Calculated properties

We ran DFT (PBEsol) on hexagonal close-packed Y and found that its lowest optical phonon at the zone centre (negative if imaginary) is 87.96 cm⁻¹, its mean Grüneisen parameter at 300 K is 0.666, its heat capacity at constant pressure at 300 K is 25.73 J/(mol K) and its entropy at 298.15 K is 44.37 J/(mol K). As measured, it has a Grüneisen parameter of 1 (295 K, from tabulated expansion), a heat capacity of 26.5 J/(mol K) (293 K) and a standard entropy of 44.788 J/(mol K) (α, 298 K).
We ran DFT (PBEsol) on ordered Sn0.25Si0.75 (P3m1, no. 156) and found that its lowest optical phonon at the zone centre (negative if imaginary) is 65.75 cm⁻¹, its mean linear thermal expansion coefficient at 300 K is 2.605 10⁻⁶/K, its thermal expansion coefficient across the c axis at 300 K is 2.358 10⁻⁶/K, its thermal expansion coefficient along the c axis at 300 K is 3.098 10⁻⁶/K, its mean Grüneisen parameter at 300 K is 0.378 and its heat capacity at constant pressure at 300 K is 21.38 J/(mol K).
We ran DFT (PBEsol) on L12 Au3Li and found that its lowest optical phonon at the zone centre (negative if imaginary) is 92.97 cm⁻¹, its mean linear thermal expansion coefficient at 300 K is 14.67 10⁻⁶/K, its mean Grüneisen parameter at 300 K is 2.300, its heat capacity at constant pressure at 300 K is 97.60 J/(mol K) and its entropy at 298.15 K is 155.04 J/(mol K).
We ran DFT (PBEsol) on 4H-Ge (P63/mmc) (started as P63/mmc) and found that its lowest optical phonon at the zone centre (negative if imaginary) is 38.33 cm⁻¹, its mean linear thermal expansion coefficient at 300 K is 5.861 10⁻⁶/K, its thermal expansion coefficient across the c axis at 300 K is 5.649 10⁻⁶/K, its thermal expansion coefficient along the c axis at 300 K is 6.285 10⁻⁶/K, its mean Grüneisen parameter at 300 K is 0.712 and its heat capacity at constant pressure at 300 K is 23.20 J/(mol K). Measurements on Ge (Fd-3m) find a Grüneisen parameter of 0.72 (298 K) and a heat capacity of 23.5 J/(mol K) (293 K). Measurements on Ge (cubic, Fd-3m) find a linear thermal expansion coefficient of 6.1 10⁻⁶/K. Measurements on Ge (diamond, Fd-3m) find a linear thermal expansion coefficient of 6 10⁻⁶/K (298 K) and a linear thermal expansion coefficient of 5.75 10⁻⁶/K.
When PdTe2 (P-3m1, no. 164) is calculated with PET-OMAD-S (machine-learned potential), the lowest optical phonon at the zone centre (negative if imaginary) is 70.78 cm⁻¹, the mean linear thermal expansion coefficient at 300 K is 13.16 10⁻⁶/K, the mean Grüneisen parameter at 300 K is 1.744, the heat capacity at constant pressure at 300 K is 74.16 J/(mol K) and the entropy at 298.15 K is 125.43 J/(mol K). Experiment gives PdTe2 (P-3m1) a linear thermal expansion coefficient of 30 10⁻⁶/K (Cd(OH)2 (C6) type, along c, 293 to 557 K, high-temperature X-ray diffraction), a heat capacity of 76.74 J/(mol K) (300.74 K) and a standard entropy of 30.25 cal/(mol K) (CdI2 type, 298.15 K, heat capacity calorimetry).
We ran PET-OMAD-S (machine-learned potential) on InAgTe2 (I-42d, no. 122) and found that its lowest optical phonon at the zone centre (negative if imaginary) is 32.53 cm⁻¹, its mean linear thermal expansion coefficient at 300 K is 11.06 10⁻⁶/K, its mean Grüneisen parameter at 300 K is 1.088, its heat capacity at constant pressure at 300 K is 98.32 J/(mol K) and its entropy at 298.15 K is 188.36 J/(mol K). When it is measured, the linear thermal expansion coefficient is 4.3 10⁻⁶/K (chalcopyrite, polycrystal).
We ran PET-OMAD-S (machine-learned potential) on Heusler InCu2Y (Fm-3m, no. 225) and found that its lowest optical phonon at the zone centre (negative if imaginary) is 107.8 cm⁻¹, its mean linear thermal expansion coefficient at 300 K is 17.36 10⁻⁶/K, its mean Grüneisen parameter at 300 K is 2.051, its heat capacity at constant pressure at 300 K is 99.64 J/(mol K) and its entropy at 298.15 K is 160.96 J/(mol K).
When Ti2ZrC3 (I4/mmm) is calculated with PET-OMAD-S (machine-learned potential), the lowest optical phonon at the zone centre (negative if imaginary) is 192.0 cm⁻¹, the mean linear thermal expansion coefficient at 300 K is 6.393 10⁻⁶/K, the mean Grüneisen parameter at 300 K is 1.650, the heat capacity at constant pressure at 300 K is 109.68 J/(mol K) and the entropy at 298.15 K is 90.90 J/(mol K).
We ran DFT (PBEsol) on AlB2-type TiB2 and found that its lowest optical phonon at the zone centre (negative if imaginary) is 525.5 cm⁻¹, its mean linear thermal expansion coefficient at 300 K is 4.660 10⁻⁶/K, its thermal expansion coefficient across the c axis at 300 K is 3.437 10⁻⁶/K, its thermal expansion coefficient along the c axis at 300 K is 7.107 10⁻⁶/K, its mean Grüneisen parameter at 300 K is 1.281 and its heat capacity at constant pressure at 300 K is 43.74 J/(mol K). Measurements on it find a linear thermal expansion coefficient of 8.28 10⁻⁶/K, a linear thermal expansion coefficient of 6.6 10⁻⁶/K (hexagonal, in the basal plane, 298 to 1273 K), a linear thermal expansion coefficient of 8.5 10⁻⁶/K (along c, 300 K, high-temperature X-ray powder diffraction) and a heat capacity of 44.3 J/(mol K) (298 K).
We ran DFT (PBEsol) on rutile SnO2 (P4_2/mnm, no. 136) (at 6 GPa) and found that its lowest optical phonon at the zone centre (negative if imaginary) is 72.66 cm⁻¹, its mean linear thermal expansion coefficient at 300 K is 2.258 10⁻⁶/K, its thermal expansion coefficient across the c axis at 300 K is 1.556 10⁻⁶/K, its thermal expansion coefficient along the c axis at 300 K is 3.661 10⁻⁶/K, its mean Grüneisen parameter at 300 K is 0.570 and its heat capacity at constant pressure at 300 K is 55.44 J/(mol K). When SnO2 (P42/mnm) at ambient pressure is measured, the linear thermal expansion coefficient is 4.1 10⁻⁶/K, the linear thermal expansion coefficient is 4.3 10⁻⁶/K (in the basal plane, 300 to 680 K) and the linear thermal expansion coefficient is 3.7 10⁻⁶/K (along c, 295 K). When SnO2 (rutile, P42/mnm) at ambient pressure is measured, the Grüneisen parameter is 0.892 (298 K, thermodynamic, from measured expansion, bulk modulus and heat capacity). When SnO2 (tetragonal, P42/mnm) at ambient pressure is measured, the heat capacity is 52.6 J/(mol K) (298 K).
When RhO2 (P4_2/mnm, no. 136) is calculated with DFT (PBEsol), the lowest optical phonon at the zone centre (negative if imaginary) is 147.8 cm⁻¹, the mean linear thermal expansion coefficient at 300 K is 3.665 10⁻⁶/K, the mean Grüneisen parameter at 300 K is 1.008, the heat capacity at constant pressure at 300 K is 53.34 J/(mol K) and the entropy at 298.15 K is 46.32 J/(mol K). When it is measured, the standard entropy is 45.12 J/(mol K) (298.15 K, second-law value from solid-state emf at 850-1050 K).
We ran DFT (PBEsol) on ordered In0.5Al0.5N (P3m1, no. 156) and found that its lowest optical phonon at the zone centre (negative if imaginary) is 142.6 cm⁻¹, its mean linear thermal expansion coefficient at 300 K is 3.668 10⁻⁶/K, its thermal expansion coefficient across the c axis at 300 K is 4.333 10⁻⁶/K, its thermal expansion coefficient along the c axis at 300 K is 2.337 10⁻⁶/K, its mean Grüneisen parameter at 300 K is 0.774 and its heat capacity at constant pressure at 300 K is 35.72 J/(mol K).
We ran DFT (PBEsol) on hcp Lu (at 0.5 GPa) and found that its lowest optical phonon at the zone centre (negative if imaginary) is 74.16 cm⁻¹, its mean linear thermal expansion coefficient at 300 K is 8.285 10⁻⁶/K, its thermal expansion coefficient across the c axis at 300 K is 5.267 10⁻⁶/K, its thermal expansion coefficient along the c axis at 300 K is 14.32 10⁻⁶/K, its mean Grüneisen parameter at 300 K is 0.837 and its heat capacity at constant pressure at 300 K is 25.83 J/(mol K). When Lu (P63/mmc) at ambient pressure is measured, the linear thermal expansion coefficient is 4.8 10⁻⁶/K (in the basal plane, 295 K, CRC Handbook rare-earth table), the linear thermal expansion coefficient is 20 10⁻⁶/K (along c, 295 K, CRC Handbook rare-earth table) and the heat capacity is 26.86 J/(mol K) (298.15 K). When Lu (hcp, P63/mmc) at ambient pressure is measured, the linear thermal expansion coefficient is 9.9 10⁻⁶/K (297 K, polycrystal average) and the Grüneisen parameter is 1.15.
We ran DFT (PBEsol) on cubic CoSe2 (Pa-3) and found that its lowest optical phonon at the zone centre (negative if imaginary) is 101.6 cm⁻¹, its mean linear thermal expansion coefficient at 300 K is 10.14 10⁻⁶/K, its mean Grüneisen parameter at 300 K is 1.574, its heat capacity at constant pressure at 300 K is 72.33 J/(mol K) and its entropy at 298.15 K is 90.51 J/(mol K). In experiments on CoSe2 (Pa-3), the heat capacity is 75.6 J/(mol K) (298.15 K, extrapolated from heat capacity measurements) and the standard entropy is 97.2 J/(mol K) (298 K, slightly extrapolated from data up to 282 K, read from graph).
We ran PET-OMAD-S (machine-learned potential) on CdTl2Te4 (I-4) and found that its lowest optical phonon at the zone centre (negative if imaginary) is 39.44 cm⁻¹, its mean linear thermal expansion coefficient at 300 K is 8.643 10⁻⁶/K, its mean Grüneisen parameter at 300 K is 0.550, its heat capacity at constant pressure at 300 K is 172.13 J/(mol K) and its entropy at 298.15 K is 358.40 J/(mol K).
We ran DFT (PBEsol) on L21 AlPd2Sc and found that its lowest optical phonon at the zone centre (negative if imaginary) is 101.1 cm⁻¹, its mean linear thermal expansion coefficient at 300 K is 13.15 10⁻⁶/K, its mean Grüneisen parameter at 300 K is 2.283, its heat capacity at constant pressure at 300 K is 97.68 J/(mol K) and its entropy at 298.15 K is 140.04 J/(mol K).
We ran DFT (PBEsol) on Mg3Sb2 (P-3m1) and found that its lowest optical phonon at the zone centre (negative if imaginary) is 73.59 cm⁻¹, its mean linear thermal expansion coefficient at 300 K is 17.39 10⁻⁶/K, its thermal expansion coefficient across the c axis at 300 K is 16.41 10⁻⁶/K, its thermal expansion coefficient along the c axis at 300 K is 19.36 10⁻⁶/K, its mean Grüneisen parameter at 300 K is 1.548 and its heat capacity at constant pressure at 300 K is 121.25 J/(mol K). When Mg3Sb2 (P-3m1) is measured, the linear thermal expansion coefficient is 22.3 10⁻⁶/K (polycrystal, 300 to 773 K, dilatometry), the linear thermal expansion coefficient is 18.8 10⁻⁶/K (trigonal, CaAl2Si2-type, in the basal plane, 299 to 770 K, multi-temperature synchrotron powder XRD), the linear thermal expansion coefficient is 24.2 10⁻⁶/K (trigonal, CaAl2Si2-type, along c, 299 to 770 K, multi-temperature synchrotron powder XRD) and the heat capacity is 120 J/(mol K) (290 to 373 K).
We ran PET-OMAD-S (machine-learned potential) on CoAsS (P2_13, no. 198) and found that its lowest optical phonon at the zone centre (negative if imaginary) is 152.4 cm⁻¹, its mean linear thermal expansion coefficient at 300 K is 8.374 10⁻⁶/K, its mean Grüneisen parameter at 300 K is 1.423, its heat capacity at constant pressure at 300 K is 65.73 J/(mol K) and its entropy at 298.15 K is 66.87 J/(mol K). Measurements on CoAsS (Pca21) find a heat capacity of 68.7 J/(mol K) (283 to 373 K).
When BGaP2 (P-4m2) is calculated with PET-OMAD-S (machine-learned potential), the lowest optical phonon at the zone centre (negative if imaginary) is 157.6 cm⁻¹, the mean linear thermal expansion coefficient at 300 K is 4.656 10⁻⁶/K, the thermal expansion coefficient across the c axis at 300 K is 2.928 10⁻⁶/K, the thermal expansion coefficient along the c axis at 300 K is 8.113 10⁻⁶/K, the mean Grüneisen parameter at 300 K is 0.774 and the heat capacity at constant pressure at 300 K is 77.00 J/(mol K).
We ran PET-OMAD-S (machine-learned potential) on macedonite (TiPbO3) and found that its lowest optical phonon at the zone centre (negative if imaginary) is 90.20 cm⁻¹, its mean linear thermal expansion coefficient at 300 K is 3.173 10⁻⁶/K, its mean Grüneisen parameter at 300 K is 0.145, its heat capacity at constant pressure at 300 K is 102.75 J/(mol K) and its entropy at 298.15 K is 127.25 J/(mol K). Experiment gives it a linear thermal expansion coefficient of -4.5 10⁻⁶/K (298 to 623 K), a heat capacity of 104.4 J/(mol K) (macedonite, 298.15 K) and a standard entropy of 111.9 J/(mol K) (macedonite, 298.15 K).
We ran DFT (PBEsol) on SnBiAu2 (P-6m2, no. 187) and found that its lowest optical phonon at the zone centre (negative if imaginary) is 56.74 cm⁻¹, its mean linear thermal expansion coefficient at 300 K is 13.87 10⁻⁶/K, its thermal expansion coefficient across the c axis at 300 K is 15.60 10⁻⁶/K, its thermal expansion coefficient along the c axis at 300 K is 10.40 10⁻⁶/K, its mean Grüneisen parameter at 300 K is 2.152 and its heat capacity at constant pressure at 300 K is 102.08 J/(mol K).
When PtBe5 (F-43m, no. 216) is calculated with PET-OMAD-S (machine-learned potential), the lowest optical phonon at the zone centre (negative if imaginary) is 272.9 cm⁻¹, the mean linear thermal expansion coefficient at 300 K is 10.59 10⁻⁶/K, the mean Grüneisen parameter at 300 K is 1.613, the heat capacity at constant pressure at 300 K is 104.34 J/(mol K) and the entropy at 298.15 K is 86.58 J/(mol K).
When hcp Re is calculated with DFT (PBEsol), the lowest optical phonon at the zone centre (negative if imaginary) is 81.75 cm⁻¹, the mean linear thermal expansion coefficient at 300 K is 5.525 10⁻⁶/K, the thermal expansion coefficient across the c axis at 300 K is 5.973 10⁻⁶/K, the thermal expansion coefficient along the c axis at 300 K is 4.630 10⁻⁶/K, the mean Grüneisen parameter at 300 K is 2.376 and the heat capacity at constant pressure at 300 K is 24.83 J/(mol K). In experiments on it, the linear thermal expansion coefficient is 6.7 10⁻⁶/K (hcp, 293 K), the linear thermal expansion coefficient is 6.7 10⁻⁶/K (hcp (A3), in the basal plane, 293 to 773 K), the linear thermal expansion coefficient is 6.25 10⁻⁶/K (along c, 293 to 1200 K), the Grüneisen parameter is 2.44 and the heat capacity is 24.9 J/(mol K) (300 K).
When Ru2MoNi (P-6m2) is calculated with DFT (PBEsol), the lowest optical phonon at the zone centre (negative if imaginary) is 107.7 cm⁻¹, the mean linear thermal expansion coefficient at 300 K is 8.244 10⁻⁶/K, the thermal expansion coefficient across the c axis at 300 K is 8.034 10⁻⁶/K, the thermal expansion coefficient along the c axis at 300 K is 8.664 10⁻⁶/K, the mean Grüneisen parameter at 300 K is 2.308 and the heat capacity at constant pressure at 300 K is 99.20 J/(mol K).
We ran DFT (PBEsol) on GaY3N4 (P-4m2, no. 115) and found that its lowest optical phonon at the zone centre (negative if imaginary) is 89.54 cm⁻¹, its mean linear thermal expansion coefficient at 300 K is 3.426 10⁻⁶/K, its mean Grüneisen parameter at 300 K is 0.608, its heat capacity at constant pressure at 300 K is 160.08 J/(mol K) and its entropy at 298.15 K is 174.00 J/(mol K).
When D022 Al3Ti (I4/mmm, no. 139) is calculated with PET-OMAD-S (machine-learned potential), the lowest optical phonon at the zone centre (negative if imaginary) is 200.5 cm⁻¹, the mean linear thermal expansion coefficient at 300 K is 13.33 10⁻⁶/K, the thermal expansion coefficient across the c axis at 300 K is 11.47 10⁻⁶/K, the thermal expansion coefficient along the c axis at 300 K is 17.04 10⁻⁶/K, the mean Grüneisen parameter at 300 K is 1.708 and the heat capacity at constant pressure at 300 K is 89.96 J/(mol K). Experiment gives Al3Ti (I4/mmm) a linear thermal expansion coefficient of 10.65 10⁻⁶/K (293 to 1143 K), a linear thermal expansion coefficient of 13.5 10⁻⁶/K and a heat capacity of 98.38 J/(mol K) (298 K).
We ran DFT (PBEsol) on ZnMgSSe (P3m1, no. 156) and found that its lowest optical phonon at the zone centre (negative if imaginary) is 58.79 cm⁻¹, its mean linear thermal expansion coefficient at 300 K is 5.973 10⁻⁶/K, its thermal expansion coefficient across the c axis at 300 K is 8.680 10⁻⁶/K, its thermal expansion coefficient along the c axis at 300 K is 0.558 10⁻⁶/K, its mean Grüneisen parameter at 300 K is 0.633 and its heat capacity at constant pressure at 300 K is 91.56 J/(mol K).
When AgRu3 (P4/mmm, no. 123) is calculated with PET-OMAD-S (machine-learned potential), the lowest optical phonon at the zone centre (negative if imaginary) is 110.2 cm⁻¹, the mean linear thermal expansion coefficient at 300 K is 9.816 10⁻⁶/K, the mean Grüneisen parameter at 300 K is 2.500, the heat capacity at constant pressure at 300 K is 96.80 J/(mol K) and the entropy at 298.15 K is 131.92 J/(mol K).
When AlBN2 (P-4m2, no. 115) is calculated with PET-OMAD-S (machine-learned potential), the lowest optical phonon at the zone centre (negative if imaginary) is 406.1 cm⁻¹, the mean linear thermal expansion coefficient at 300 K is 3.302 10⁻⁶/K, the thermal expansion coefficient across the c axis at 300 K is 5.447 10⁻⁶/K, the thermal expansion coefficient along the c axis at 300 K is -0.987 10⁻⁶/K, the mean Grüneisen parameter at 300 K is 0.954 and the heat capacity at constant pressure at 300 K is 52.68 J/(mol K).
We ran PET-OMAD-S (machine-learned potential) on zircon-type YAsO4 (I41/amd) and found that its lowest optical phonon at the zone centre (negative if imaginary) is 92.86 cm⁻¹, its mean linear thermal expansion coefficient at 300 K is 3.896 10⁻⁶/K, its mean Grüneisen parameter at 300 K is 0.646, its heat capacity at constant pressure at 300 K is 112.08 J/(mol K) and its entropy at 298.15 K is 115.80 J/(mol K). In experiments on it, the heat capacity is 120.75 J/(mol K) (single crystal, 298.15 K).
When C49 ZrSi2 is calculated with DFT (PBEsol), the lowest optical phonon at the zone centre (negative if imaginary) is 158.0 cm⁻¹, the mean linear thermal expansion coefficient at 300 K is 8.085 10⁻⁶/K, the mean Grüneisen parameter at 300 K is 1.446, the heat capacity at constant pressure at 300 K is 66.48 J/(mol K) and the entropy at 298.15 K is 68.64 J/(mol K). Experiment gives ZrSi2 (Cmcm) a linear thermal expansion coefficient of 8.6 10⁻⁶/K (293 to 1343 K) and a heat capacity of 64.71 J/(mol K) (298.15 K).
When wurtzite GaN (P63mc) is calculated with DFT (PBEsol), the lowest optical phonon at the zone centre (negative if imaginary) is 137.9 cm⁻¹, the mean linear thermal expansion coefficient at 300 K is 3.853 10⁻⁶/K, the thermal expansion coefficient across the c axis at 300 K is 3.927 10⁻⁶/K, the thermal expansion coefficient along the c axis at 300 K is 3.704 10⁻⁶/K, the mean Grüneisen parameter at 300 K is 0.838 and the heat capacity at constant pressure at 300 K is 35.64 J/(mol K). Experimentally, it has a linear thermal expansion coefficient of 5.59 10⁻⁶/K (hexagonal, used for in-plane mismatch), a linear thermal expansion coefficient of 5.6 10⁻⁶/K (hexagonal, in the basal plane, average over temperature), a linear thermal expansion coefficient of 3.2 10⁻⁶/K (hexagonal, along c) and a heat capacity of 36 J/(mol K).